DFT results

r2SCAN+U run on CrVF6 (space group R-3) finished: second-order elastic constant C15 = -0.3 GPa
HSE06 + SOC run on double perovskite Sr2AlSbO6, conduction-band electrons finished: Seebeck coefficient at 600 K and a carrier concentration of 1e+18 cm⁻³ = -437 uV/K, Seebeck coefficient at 600 K and a carrier concentration of 1e+19 cm⁻³ = -244 uV/K, Seebeck coefficient at 600 K and a carrier concentration of 1e+20 cm⁻³ = -88 uV/K
r²SCAN run on NiSi2 (space group Fm-3m), under biaxial strain of +1% in the (001) plane finished: lowest zone-centre optic mode frequency (negative when imaginary) = 312.0 cm^-1, ρph(300 K) in the ab plane = 11.26 μΩ cm, e-ph resistivity at 300 K (I ∥ c) = 12.13 μΩ cm, EPC constant λ = 0.278, conduction-electron mean free path at 300 K = 13.87 nm; vs observed: unstrained NiSi2 (Fm-3m): resistivity 50 μΩ cm (approximate value, silicide formed at 750 C), resistivity 50 μΩ cm (295 K)
HSE06 + SOC run on wurtzite BeSe, conduction-band electrons finished: (S²σ/τ)_max at T = 300 K = 46 ×10¹⁰ W/(m K² s), (S²σ/τ)_max at T = 600 K = 130 ×10¹⁰ W/(m K² s), (S²σ/τ)_max at T = 900 K = 200 ×10¹⁰ W/(m K² s)
r2SCAN with HSE06 band edges run on Ba2WO3F4 (space group Cc), O vacancy, site 4a at 0.06 0.41 0.18 (remark: further charges may be stable) finished: (2+/+) level relative to the valence band maximum = 3.66 eV, (2+/+) level's depth below the conduction band minimum = 1.63 eV, (+/0) level relative to the valence band maximum = 4.74 eV, (+/0) level's depth below the conduction band minimum = 0.56 eV
HSE run on HfZr2PtAuNiAl3 (space group Imm2) finished: formation energy from the elements = -0.86 eV/atom
HSE run on NbTaV (space group Imma), +4.5% shear strain between [100] and [001] finished: calculated energy gap = 0.00 eV
r²SCAN run on ν-DyBO3, at a temperature of 300 K finished: intragranular κ_lat along the a axis (grain size 100 nm) = 2.7 W/m·K, phonon thermal conductivity in the b direction inside one 100 nm grain = 2.6 W/m·K, intragranular κ_lat along the c axis (grain size 100 nm) = 2.7 W/m·K
r2SCAN+rVV10 run on La2SiTe (space group P6_3/mmc) finished: maximum ρλ over the transport axes = 548 ×10⁻¹⁶ Ω m²
r²SCAN run on Ag0.5Ga1.5O3 (space group C2/m), random substitutional alloy (remark: The cell didn't keep the structure that is given, since its atoms moved up to 0.9 Å from their sites, so its values are those of a distorted form) finished: formation energy from the elements = -1.47 eV/atom
r2SCAN with HSE06 band edges run on Sr2GaTaO6 (space group I4/m), Li on the Sr site finished: ZPL energy for electron capture by the 0 charge state = 4.93 eV, dFC (electron capture, initial charge state 0) = 1.12 eV, mean phonon energy Eph for capture of an electron by the 0 charge state = 55 meV, lower bound on the Huang–Rhys factor S for electron capture in charge state 0 = 20.4, classical NMP barrier (e⁻ capture, initial charge state 0) = 3.25 eV, peak photon energy emitted if electron capture by the 0 charge state is radiative = 3.81 eV
r2SCAN + SOC run on Zr2Fe3Sn (space group P6_3/mmc) finished: tin orbital moment m_orb for S ∥ c = 0.003 μB, orbital magnetic moment of tin with spins along the a axis = 0.003 μB